Simulation summary

Compound & Space group & Case & experiment & Functional & Cell volume per atom [Å^3/atom] \\
\hline
Ba$_{2}$IrO$_{4}$ & I4/mmm & - & - & HSE06 & 15 \\
Sr$_{2}$MnZnO$_{2}$S$_{2}$ & Cm & - & - & r2SCANh & 20 \\
ordered PbCdS$_{0.5}$Se$_{1.5}$ & R3m & - & - & PBEsol & 31 \\
Sr$_{5}$Al$_{9}$ & R$\bar{3}$m & - & volume 25.47 Å³/atom (diffraction) & r2SCAN & 25 \\
TiCoNiZn & F$\bar{4}$3m & - & - & GAM & 13 \\
PbGeAs$_{2}$ & I$\bar{4}$2d & at 2 GPa & - & PET-OMAD-S (machine-learned potential) & 25 \\
Hf$_{2}$Nb$_{4}$Ge$_{3}$C$_{4}$ & P$\bar{6}$m2 & - & - & r2SCAN & 14 \\
Zr$_{2}$S$_{3}$ & C2/m & -1.5% uniaxial strain along [100] & - & GFN1-xTB (tight binding) & 22 \\
ordered V$_{2}$In$_{0.5}$Al$_{0.5}$C & P$\bar{6}$m2 & - & - & r2SCAN & 13 \\
SrHOI & P6$_{3}$mc & -2% biaxial strain in the (0001) plane & - & r2SCAN & 22 \\
zinc metagermanate (ZnGeO$_{3}$) & Amm2 & - & - & PBEsol & 14 \\
Ca$_{2}$TiPtO$_{6}$ & I4/m & - & - & SCAN+rVV10 & 11 \\
Fr$_{2}$NaMo$_{3}$F$_{12}$ & R$\bar{3}$m & - & - & r2SCAN+U & 18 \\
Heusler TiCu$_{2}$Al & - & - & volume 13.66 Å³/atom (diffraction) & PBEsol & 13 \\
Fe$_{4}$CoSiB$_{2}$ & I4/mcm & - & - & r2SCAN & 10 \\
YHfSnN$_{3}$ & Pnma & - & - & r2SCAN+rVV10 & 16 \\
Al$_{4}$AsBi$_{3}$ & R3m & - & - & r2SCAN & 30 \\
Th$_{2}$AsON & P3m1 & - & - & r2SCAN & 20 \\
Ta$_{4}$Rh$_{5}$Ir$_{4}$ & I4/m & - & - & r2SCAN & 15 \\
Al6N3P2As & Pmm2 & at 4 GPa & - & PBEsol & 12 \\
plutonium(II) hydride (PuH$_{2}$) & Fm$\bar{3}$m & - & - & r2SCAN & 13 \\
GdOs2B2 & Fddd & - & - & r2SCAN & 15 \\
Nb$_{2}$O$_{2}$(SO$_{4}$)$_{3}$ & Pna2$_{1}$ & - & volume 13.31 Å³/atom (153 K, diffraction) & r2SCAN & 14 \\
In$_{2}$Ti$_{2}$O$_{7}$ & C2/m & -1% biaxial strain in the (001) plane & - & HSE06 & 14 \\